Calculated properties

With r²SCAN, harmonic, we obtain for half-Heusler CoGeV (element: Ge) a band-edge frequency ratio f$_{upper}$/f$_{lower}$ of the first phononic bandgap calculated with r2SCAN (1 if no gap exists) of 1, a r2SCAN-calculated energy of zero-point motion of 44.8 meV per atom, a vibrational entropy S$_{vib}$ at 298 K (r2SCAN) of 72.0 J/(mol K), a harmonic heat capacity C$_{V}$ at 298 K (r2SCAN) of 66.6 J/(mol K), a Ge phonon band center from r2SCAN of 209 1/cm and an RMS displacement of Ge along one axis at 298 K (r2SCAN) of 0.061 Å.

Calculations on tetragonal Bi$_{2}$InNa (space group No. 123) with PBEsol, quasi-harmonic to first order, at constant pressure yield a constant-pressure heat capacity at 300 K calculated with PBEsol of 104.8 J/(mol K).

With PBEsol, we obtain for hexagonal BaO (space group No. 194) an absolute entropy at 298.15 K of 69.40 J/(mol K). When BaO (cubic, Fm-3m) is measured, the standard entropy is 72.1 J/(mol K) (298 K).

With PBEsol, we obtain for AsIn an α$_{V}$/3 (300 K) of 5.090 ×10⁻⁶ K⁻¹, a Grüneisen constant γ at 300 K of 0.607, a Cp (300 K) of 47.70 J/(mol K) and an absolute entropy at 298.15 K of 78.32 J/(mol K). As measured, AsIn (F-43m) has a linear thermal expansion coefficient of 4.52 10⁻⁶/K (zincblende, 300 K), a Grüneisen parameter of 0.54 (298 K), a heat capacity of 48.4 J/(mol K) (298 K) and a standard entropy of 75.7 J/(mol K) (298.15 K, evaluated compilation).